Calculated properties

We ran r2SCAN meta-GGA on ZnGaAlO4 in Imma and found that its frequency-pressure slope of the highest phonon mode is 4.6 cm-1/GPa, its mode Grüneisen parameter of the highest-frequency phonon is 1.28, its minimum mode Grüneisen parameter for frequencies at or above 50 cm-1 is 0.39 and its bulk modulus is 205 GPa. We ran r2SCAN meta-GGA on the (110) surface plane of Ta5Ga3 in I4/mcm and found that its surface energy per unit area is 2.53 J m⁻². When LuMn4Al8 in I4/mmm is calculated with r2SCAN meta-GGA (remark: metallic, and in good metals electrons carry most of the heat), the ratio of bulk to shear moduli (K/G) is 1.15, the v_l is 6.42 km/s, the speed of sound (transverse waves) is 4.08 km/s, the Debye-averaged speed of sound is 4.48 km/s, the Debye temperature θ_D is 539 K and the minimal lattice thermal conductivity (k_min) is 1.3 W/(m K). We ran r2SCAN+rVV10 on Li3NbS4 in I-42m and found that its shear elastic modulus is 12 GPa and its elastic modulus is 33 GPa. We ran r2SCAN with HSE06 band edges on AlN(0001) contacted by PtCoO2 (remark: this method failed its lab check) and found that its barrier height Φ_Bn is 3.28 eV and its barrier height Φ_Bp is 2.33 eV. We ran r2SCAN meta-GGA on Mg2CrN3 in C2/c (on the lattice of Mg2WN3) and found that its magnetic moment is 0.17 Bohr magnetons per atom. We ran HSE06 with spin–orbit coupling on holes in CuGaSeS in Cc and found that its peak τ-scaled power factor σS²/τ at 300 K under the constraint abs(S) ≥ 100 μV K⁻¹ is 9.7 ×10¹⁰ W/(m K² s). When tripotassium orthovanadate (K3VO4) in I-42m is calculated with r2SCAN meta-GGA, the ratio of bulk to shear moduli (K/G) is 4.01, the v_l is 4.58 km/s, the speed of sound (transverse waves) is 1.98 km/s, the Debye-averaged speed of sound is 2.24 km/s, the Debye temperature θ_D is 245 K and the minimal lattice thermal conductivity (k_min) is 0.64 W/(m K). When YPdPb in P-62m is calculated with r2SCAN meta-GGA, the volume is 22.6 A^3/atom. We ran r2SCAN meta-GGA on Ba2TmReO6 in Fm-3m and found that its absorption cross section per unit volume of a small sphere in water from 400 to 700 nm is 0.14 μm²/μm³ and its absorption cross section per unit volume of a small sphere in water from 700 to 1350 nm is 0.94 μm²/μm³. When B2 TiZn is calculated with the RPA on the bulk modulus (on r2SCAN's orbitals), the random phase approximation (RPA) bulk modulus B is 114 GPa. When Ir2Au3 in P2_1/c is calculated with r2SCAN meta-GGA, the computed band gap E_g is 0.00 eV. We ran r2SCAN meta-GGA on C11b molybdenum digermanide (+0.8% uniaxial deformation along [110]) and found that its cell parameter a is 3.332 Å, its unit cell dimension c is 8.179 Å, its crystallographic density D_x is 8.821 g/cm^3, its ⟨d_NN⟩ is 2.661 Å, its d_min(Mo–first shell) is 2.693 Å and its distance from Mo to its farthest first-shell neighbor is 2.767 Å. When unstrained MoGe2 (β, I4/mmm) is measured, a = 3.313, c = 8.195 Å (X-ray diffraction). When unstrained MoGe2 (β, MoSi2 type, I4/mmm) is measured, the density is 8.91 g/cm³ (calculated from X-ray cell). We ran r2SCAN meta-GGA on Fe56B26Cr18 amorphous alloy (remark: a learned potential made the glass) and found that its mass density ρ_m is 7.02 g/cm^3. When the point defect Cr_{Zr} in orthorhombic-I zirconium(IV) oxide (in the growth environment that most promotes this defect) is calculated with r2SCAN with HSE06 band edges, the defect formation energy at the valence band maximum (q = +2) is -0.72 eV, the defect formation energy at the valence band maximum (q = 0) is 1.60 eV, the defect formation energy at the valence band maximum (q = -1) is 3.74 eV and the defect formation energy at the valence band maximum (q = -2) is 8.24 eV. We ran r2SCAN+rVV10 on Pb2EuI6 in R-3m and found that its magnetic moment is 0.78 Bohr magnetons per atom. We ran SevenNet-0 (machine-learned potential) on Ba2PtAgN in P4/mmm and found that its heat of formation is -0.56 eV atom⁻¹. When rhombohedral tetraaluminium tricarbide is calculated with QSGW with the vertex, the bandgap E_g (QSGW + vertex) is 2.62 eV and the minimum direct band gap from QSGW with vertex corrections is 3.32 eV. As measured, it has a band gap of 2.3 eV (single crystal, optical absorption). We ran PET-OMat-S (machine-learned potential) on YFe2S3 in P-3m1 (remark: not the ground state) and found that its lowest q = 0 optical phonon frequency ν_opt (minus sign if imaginary) is -105.4 1/cm. We ran r2SCAN meta-GGA on ScPdSn in P-62m and found that its Re(ε) at 633 nm is 8.5 and its imaginary dielectric function ε_2(633 nm) is 22. When the point defect Cl_{O} in strontium gallate (SrGa2O4) in P2_1/c (at (0.19, 0.72, 0.42) on a 4e lattice site) is calculated with r2SCAN with HSE06 band edges (remark: further charges may be stable), the number of unpaired electrons (q = +1) is 0.00 and the number of unpaired electrons (q = 0) is 1. We ran r2SCAN meta-GGA on Ba2IrNbO6 in Fm-3m and found that its Nb–O nearest-neighbor distance is 1.99 Å, its Ir–O nearest-neighbor distance is 2.06 Å and its Ba–O nearest-neighbor distance is 2.87 Å. We ran r2SCAN meta-GGA on TiRuSb in Pnma and found that its ω_p is 2.68 eV, its Fermi velocity v_F (rms) is 2.68 ×10⁵ m/s, its λ × ρ_0 is 20.1 ×10⁻¹⁶ Ω m², its smallest principal plasma frequency is 2.54 eV, its ω_p,max is 2.83 eV and its ρλ along the most favorable axis is 19.7 ×10⁻¹⁶ Ω m². When HfFeAl5 in P4/mmm is calculated with r2SCAN meta-GGA (remark: doubtful: the average over energy may be far from the value at the Fermi level itself, and can even change the other way), the density of electronic states g(E) within roughly 0.2 eV on either side of the Fermi level is 0.364 states/eV per atom.